formula, symmetry, case, functional, remark, result, experiment
ZnTe (zinc telluride), "P6₃/mmc, hexagonal", -, r²SCAN, -, volume 23.7 Å³ per atom, ZnTe (F-43m): volume = 28.22 Å³/atom (diffraction)
NiHfF₆ (nickel hafnium fluoride), "R-3, rhombohedral", temp. 600 K, r2SCAN+U, -, lattice thermal conductivity (a) 2.0 W/(m K); lattice thermal conductivity (b) 2.0 W/(m K); lattice thermal conductivity (c) 2.7 W/(m K), -
Cs₂TiF₆ (cesium titanium fluoride), "Fm-3m, cubic", -, HSE, -, calculated least direct gap 7.35 eV; calculated band gap with spin-orbit coupling 7.33 eV, -
Ti₃O₄ (titanium oxide), "Pnma, orthorhombic", -, r²SCAN, -, bulk modulus 267 GPa, -
Rb₂TcI₄Br₂, "C2/m, monoclinic", -, r2SCAN+rVV10, -, formation energy -1.06 eV per atom, -
Ca₄PrTb₃Al₄Te₁₆, "P1, triclinic", (101)-oriented surface, r2SCAN+rVV10, -, surface energy 0.53 J/m², -
zincblende SiC, -, boron substitutional on carbon, HSE, shallow levels aren't counted, highest stable charge 1 e; lowest stable charge -1 e, -
C₃₄H₃₀N₄O₁₂, "P-1, triclinic", -, HSE, -, calculated least direct gap 2.53 eV; calculated band gap with spin-orbit coupling 2.45 eV, -
CaGdO₂ (calcium gadolinium oxide), "R-3m, rhombohedral", -, r²SCAN, -, field gradient Vzz (Ca) -0.19 ×10²¹ V/m²; field gradient's asymmetry (Ca) 0.12; quadrupole coupling size (Ca) 0.184 MHz; highest NQR line (Ca) 0.039 MHz; field gradient Vzz (Gd) -3.45 ×10²¹ V/m²; field gradient's asymmetry (Gd) 0.30, -
a-MoTiWB (atomic ratio Mo:Ti:W:B = 44:10:6:40), -, -, r²SCAN, a learned potential made the glass; this method failed its lab check, total thermal conductivity at 300 K 5.01 W/(m K); electronic thermal conductivity at 300 K 4.41 W/(m K); vibrational thermal conductivity at 300 K 0.60 W/(m K), -
TlNiCl₃ (thallium nickel chloride), "P6₃/mmc, hexagonal", -, r2SCAN+U shifted to the HSE06 gap, -, onset of direct absorption at 1 per μm 4.32 eV; calculated onset above band gap 0.13 eV; onset of direct absorption at 10 per μm 4.51 eV; direct absorption at 589 nm 0.00 per μm; efficiency of an ideal solar cell 0.5 μm thick by direct absorption 0.0 %, -
Ba₃MnSb₂O₆, "P-3m1, trigonal", -, HSE, -, sizes of the largest moments within atomic spheres (Mn) 4.21 μB, -